DFT results

1. Ta4BaC6 (P4/mmm, no. 123): r2SCAN meta-GGA lattice constant a 4.276 Å, lattice constant c 9.112 Å, density 9.299 g/cm³, mean distance to the nearest neighbour 2.188 Å, shortest distance from Ba to its first shell of neighbours 3.024 Å, longest distance from Ba to its first shell of neighbours 3.227 Å
2. Si0.5Ge0.5 on (110) Si with Pb substitution for either Ge or Si at the interface, 1.19 x 10^14 cm^-2: r2SCAN meta-GGA (remark: the alloy is an ordered stand-in) energy relative to the main interface site (in place of Si, in the interior of Si) 0.01 eV, energy relative to the main interface site (in place of Si, in the fifth atomic layer of Si) 0.01 eV, energy relative to the main interface site (in place of Si, in the third atomic layer of Si) 0.00 eV, energy relative to the main interface site (in place of Si, in the second atomic layer of Si) 0.01 eV, energy relative to the main interface site (in place of Si, in the first atomic layer of Si) 0.00 eV, energy relative to the main interface site (in place of Si, in the second atomic layer of Si0.5Ge0.5) 0.02 eV
3. InCu2Te3 (Cc, no. 9): r2SCAN+rVV10 elastic constant (C46) -5.8 GPa
4. NaCl-type NaBr: HSEsol Debye temperature 220 K [experimental value: Debye temperature = 224.6 K (from elastic constants, ultrasonic elastic constants at low temperature)]
5. Rb3BAs2 (C2/c, no. 15), +5.4% shear deformation between [001] and [010]: HSE06 hybrid DFT theoretical smallest direct gap 2.382 eV
6. La5Sr (P4/mmm, no. 123): r2SCAN meta-GGA (remark: metallic, and in good metals electrons carry most of the heat) bulk over shear modulus 1.36, longitudinal sound speed 2.73 km/s, transverse sound speed 1.66 km/s, mean sound speed 1.84 km/s, Debye temperature 158 K, minimum lattice thermal conductivity 0.28 W/(m K)
7. ZrLiRbS3 (Cmcm, no. 63): HSE06 hybrid DFT theoretical least direct gap 2.46 eV, theoretical band gap with spin-orbit coupling 2.19 eV
8. YMgRu (P21/c): r2SCAN meta-GGA unscreened plasma energy of free electrons 2.28 eV, least unscreened plasma energy over polarisations 2.14 eV, lowest plasmon 11.91 eV, plasmonic quality −ε1/ε2 at 633 nm 0.06, sunlight absorbed by an opaque piece 42 %, daylight through a 10 nm film 21 %
9. ZnLuKTe3 (Cmcm, no. 63): strained cells' stresses (r2SCAN+rVV10) longitudinal modulus, as AMSET was given it 43 GPa
10. La3Y2Ga3O12 (Ia-3d): r2SCAN meta-GGA nearest neighbours (Ga–O) 1.87 Å, nearest neighbours (Y–O) 2.25 Å, nearest neighbours (La–O) 2.50 Å
11. Cd2HgTe3 (Cmc21, no. 36): r2SCAN+SOC (remark: The undoped crystal's own electrons and holes change the coefficient by 10 μV/K or more up to 10¹⁸ per cm³ at 600 K and up to 10¹⁹ at 900 K, and the second set's often at heavier doping and lower temperature too. Those values, of which some even have their sign reversed, hang on the gap, and on giving electrons and holes the same relaxation time. r2SCAN usually makes a gap too narrow. HSE06 gives these bands a gap of 0.76 eV) undoped Seebeck coefficient with scattering by density of states (300 K) -733 μV/K, undoped Seebeck coefficient with scattering by density of states (600 K) -355 μV/K, undoped Seebeck coefficient with scattering by density of states (900 K) -232 μV/K
12. TiPbO3 (C2/m, no. 12), in the unit cell of PbHfO3: DFT (PBEsol) theoretical band gap 2.22 eV
13. Sn2LiSeS3 (R-3m, no. 166): r2SCAN meta-GGA states at Fermi level with spin-orbit coupling 0.35 per eV per atom
14. Zn(NH3)CO3 (Pna21, no. 33), electrons: HSE06+SOC highest power factor over relaxation time (600 K) 9.2 ×10¹⁰ W/(m K² s), highest power factor over relaxation time (900 K) 17 ×10¹⁰ W/(m K² s)
15. CsCl-type IrSc: r2SCAN meta-GGA shear modulus 84 GPa, Young's modulus 218 GPa
16. TiNiTe2 (Cmce, no. 64): r2SCAN+rVV10 colour CIELAB (L*) 71, colour CIELAB (a*) 2, colour CIELAB (b*) 0.00, colour CIELAB (C*) 2
17. Sn2TiCa2O8 (C2/m, no. 12): r2SCAN meta-GGA nearest neighbours (Ti–O) 1.97 Å, nearest neighbours (Sn–O) 2.04 Å, nearest neighbours (Ca–O) 2.30 Å
18. KSr4B3O9 (Ama2, no. 40): HSE06 hybrid DFT theoretical least direct gap 6.02 eV [experimental value: optical gap = 3.91 eV (powder, 298 K, diffuse reflectance)]
19. SbAsTe3 (C2/m, no. 12), holes: HSE06+SOC Seebeck coefficient at 300 K (doping 1e+18 per cm³) 361 μV/K, Seebeck coefficient at 300 K (doping 1e+19 per cm³) 190 μV/K, Seebeck coefficient at 300 K (doping 1e+20 per cm³) 79 μV/K, Seebeck coefficient at 300 K (doping 1e+21 per cm³) 57 μV/K
20. a-Si14As38Te11Se37: r2SCAN+D3 (remark: a learned potential made the glass) formation energy -0.093 eV/atom
21. Zn5AgCu2Mg2 (P4/mbm, no. 127): r2SCAN meta-GGA interband ε2 (0.5 eV) 130, interband ε2 (0.75 eV) 91, interband ε2 (1 eV) 65, interband ε2 (1.25 eV) 46, interband ε2 (1.5 eV) 35, interband ε2 (2 eV) 17
22. Li2Eu2Te2HF (P-4m2, no. 115), superlattice with 1/1 periodicity: DFT (PBEsol) transverse speed of sound in a polycrystal 2.101 km/s, elastic Debye temperature 254.8 K
23. ordered Sn0.75Ge0.25Se (Pm, no. 6), antimony incorporated on the selenium sublattice, site at 0.4 0 0.25, multiplicity 1, Wyckoff letter a: r2SCAN+rVV10 with HSE06 band edges unpaired electrons (charge 0) 1, unpaired electrons (charge -1) 0.00
24. Al22Mo5 (Fdd2, no. 43): r2SCAN meta-GGA shear modulus 97.8 GPa, Young's modulus 236 GPa, Poisson ratio 0.21, density 4.35 g/cm³, hydrostatic bulk modulus 132 GPa, universal anisotropy index 0.06
25. Ga4V5 (I4/mmm, no. 139): r2SCAN meta-GGA resistivity times mean free path along worst axis 31.4 ×10⁻¹⁶ Ω m²
26. Janus SnSeS: r2SCAN+rVV10 highest phonon frequency 330 cm-1, highest longitudinal phonon frequency at gamma 329 cm-1, mean phonon frequency 173 cm-1, Debye temperature of the mean phonon frequency 331 K, widest phonon gap 7 cm-1, zero point energy 32.1 meV/atom
27. orthorhombic Cu2GeTe3 (010) covered by cubic Co (110): r2SCAN+rVV10 work of separation 2.10 J/m², shortest distance across 2.48 Å, contact potential 0.0434 eV
28. GaAlSe2, sheet: WC (remark: doubtful) ionization potential 5.49 eV
29. SnAlAuSe4 (I-4, no. 82): DFT (PBEsol) formation energy -0.40 eV per atom
30. In3GaP3Sb (Cm): DFT (PBEsol) (remark: without LO-TO splitting) highest zone-center phonon frequency 339 cm⁻¹
31. VMgBiO5 (P21/c, no. 14), vacant bismuth site: r2SCAN with HSE06 band edges (remark: further charges may be stable) zero phonon line (electron capture at charge -2) 2.52 eV, relaxation energy (electron capture at charge -2) 0.92 eV, mean phonon energy (electron capture at charge -2) 52 meV, lower bound on the Huang Rhys factor (electron capture at charge -2) 17.8, classical barrier to nonradiative capture (electron capture at charge -2) 0.70 eV, emission peak if radiative (electron capture at charge -2) 1.60 eV
32. TiGeO4 (P21/c), F on O's site, site 4e at 0.16 0.19 0.36: r2SCAN with HSE06 band edges (remark: further charges may be stable) emission width at 300 K (hole capture at charge 0) 0.62 eV